Simulation summary

Mg4IrPtIn2 in P-6m2 by MACE-MPA-0 (machine-learned potential) -> arithmetic mean of the Voigt and Reuss shear moduli 26.71 GPa, Young's modulus (Voigt–Reuss–Hill average) 72.11 GPa, elastic stiffness constant C11 128.7 GPa, elastic stiffness constant C12 96.14 GPa, elastic stiffness constant C13 31.78 GPa, elastic stiffness constant C33 148.2 GPa
CdCu₂SiTeS₃ in Cm, No. 8 by DFT-HSE06 -> calculated smallest direct band-gap energy Eg,dir 1.80 eV, calculated band gap with SOC 1.70 eV, calculated spin-orbit-corrected direct band-gap energy 1.74 eV
ZrNiAuAl in P63mc by DFT-r2SCAN -> magnetic moment at the Ni site 0.14 μB
Ni₃CoPd₂Pt₂ in C2/m, No. 12 by DFT-PBEsol -> net magnetization 0.7 μB per atom
Rb₂BiI₅O₁₅ in Aem2, No. 39 by DFT-r2SCAN -> C11 52.9 GPa, C12 24.0 GPa, C13 6.2 GPa, C22 64.2 GPa, C23 20.9 GPa, C33 48.4 GPa
L12 scandium trialuminide in Pm3̄m, No. 221 by TM -> DOS within ~0.4 eV of EF 0.325 states/eV per atom
AuNbHf₂ in P4/mmm, No. 123 by DFT-r2SCAN -> modulus of the niobium nuclear quadrupole coupling e²Qq/h 85.0 MHz, frequency of the uppermost Nb NQR line 14.2 MHz
FeNi2 in C2/m by r2SCAN with spin–orbit coupling -> MAE density 0.45 MJ/m³, magnetocrystalline anisotropy energy 0.031 meV per magnetic atom, μ₀H_a 0.74 T, magnetic hardness parameter √(K/(μ₀M_s²)) 0.49, theoretical (BH)_max 464 kJ/m³, spin magnetization 1.53 T; vs measured: FeNi2 (alloy, Fm-3m): saturation moment per atom 1.444 μB (2 K, SQUID)
Ga₂GeO₄ in Ama2, No. 40, at 300 kelvin by DFT-r2SCAN -> cubic anharmonicity of the forces at classical thermal amplitudes as a percentage of the harmonic term 17, percent 4-phonon contribution to τ⁻¹ of heat-carrying phonons 29, off-diagonal contribution to lattice thermal conductivity in percent 6
BaCuAs2O7 in P21/c by DFT-HSE06 -> calculated smallest direct band-gap energy Eg,dir 4.38 eV
SiO₂(100) [P4₁2₁2]/Zn₂SnO₄(100) [spinel (110)], fit 2 by r2SCAN+rVV10 -> smallest cross-interface atomic separation 1.61 Å
VNiMg₃₀O₃₂ in P4/mmm, No. 123 by r2SCAN+U shifted to the HSE06 gap -> energy at which direct absorption first reaches 1 per micrometre 5.56 eV, calculated E_onset − Eg 2.66 eV, energy at which direct absorption first reaches 10 per micrometre 6.55 eV, direct optical absorption coefficient α at λ = 589 nm 0.00 per μm, limiting efficiency of a 0.5-micrometre-thick solar cell based on the direct absorption spectrum 0.0 %
2H-tin disulfide, hole-type charge carriers by PBEsol on HSE06 bands with spin–orbit coupling -> charge-carrier drift mobility μ at a temperature of 300 K 6.9 cm²/(V s), weighted mobility (T = 300 K) 120 cm²/(V s), diffusion constant at 300 K 0.18 cm²/s, τm(300 K) 5.9 fs, percentage of resistivity due to acoustic-phonon scattering, rounded to the nearest 5 percent 35, transport effective mass at 300 K 1.5 mₑ
lithium hexafluoroarsenate in C2/m, No. 12 by HSE06+BSE -> binding energy E_bind of the lowest momentum-direct exciton 3.662 eV, EX (lowest bright state) 5.669 eV, refractive index at 589 nm including excitonic effects 1.464
Li6SrMg4Si2Te2Se2 in R-3m by DFT-r2SCAN -> volume per atom 22 Å^3/atom
Mg₂ScO₆P in C2/c, No. 15 by DFT-r2SCAN -> 3d-projected electron count per Sc site in the occupied bands 1.2, occupied Sc 3d band center relative to the valence band maximum -2.27 eV, 3p-projected electron count per P site in the occupied bands 1.0, occupied P 3p band center relative to the valence band maximum -5.44 eV, 2p-projected electron count per O site in the occupied bands 5.2, occupied O 2p band center relative to the valence band maximum -2.25 eV
InDyI₃Br in Pc, No. 7 by r2SCAN+rVV10 -> volume per atom 40 Å^3/atom
Bi2SiO5 in Cmc21, O 1s core level by DFT-HSE06 -> core-level binding energy referenced to the VBM 527.34 eV
Ge3TeSe2 in P3m1, F on Te's site by r2SCAN+rVV10 with HSE06 band edges -> E(-/+) - E_VBM 0.38 eV, E_CBM - E(-/+) 0.32 eV
3C-silicon carbide, Sb replacing C (Sb_{C}) by DD-RSH-CAM (remark: further charges may be stable) -> E_CBM - E(0/+) 0.04 eV
CuMnSrP₂ in I4̄m2, No. 119 by DFT-PBEsol (remark: not the ground state) -> net magnetization 0.6 μB per atom
V12GaSi3 in Pmmm by DFT-r2SCAN -> C11 331 GPa, C12 133 GPa, C13 135 GPa, C22 331 GPa, C23 132 GPa, C33 330 GPa
C₄H₆CuO₅ in Pmn2₁, No. 31 by r2SCAN+rVV10 and HSE06 -> maximum TSM electromechanical coupling k² 4.6 %, highest transverse thin-film piezoelectric coefficient e31,f 0.11 C/m², maximum thin-film energy harvesting figure of merit 0.34 GPa
TiCs₂Ge₃O₉ in P6₃/m, No. 176, at 600 kelvin by DFT-r2SCAN -> ω at 50% κph accumulation 45 cm^-1, ω at 90% κph accumulation 289 cm^-1
Al₁₀Ba₃GeO₂₀ in C2/m, No. 12, (010) facet, top layer 2 O, then 2 Al, from the bulk band edges by DFT-r2SCAN -> CBM depth below vacuum 2.1 eV
ZnAgLaAs₂ in P3m1, No. 156 by DFT-r2SCAN -> density ρ 6.73 g/cm³, energy above the convex hull of competing phases 21 meV per atom, atomization energy per atom 3.61 eV per atom
AgCaAsO₄ in Cmcm, No. 63, conduction electrons by r2SCAN with spin–orbit coupling -> maximum S²σ/τ at 300 K 2.6 ×10¹⁰ W/(m K² s), maximum S²σ/τ at 600 K 7.3 ×10¹⁰ W/(m K² s), maximum S²σ/τ at 900 K 13 ×10¹⁰ W/(m K² s)
NpInBaBr₆ in P3̄1c, No. 163 by r2SCAN+U -> net magnetization 0.4 μB per atom
AlGaNbTi in Pmmm, No. 47 by TPSS -> volume per atom 16 Å^3/atom
Yb2MgIrO6 in R-3 by DFT-r2SCAN -> net magnetization 0.3 μB per atom
ZnRh₃Sr₂Sb₄ in P4̄m2, No. 115 by DFT-r2SCAN -> 450 nm reflectance 28 %, 550 nm reflectance 44 %, 633 nm reflectance 49 %, 650 nm reflectance 51 %
PtSr₈Si₂O₁₄ in C2, No. 5 by DFT-r2SCAN (remark: signs depend on the cell's orientation) -> NLO coefficient d22 -1.55 pm/V, NLO coefficient d16 0.64 pm/V, NLO coefficient d23 0.32 pm/V, NLO coefficient d14 -0.04 pm/V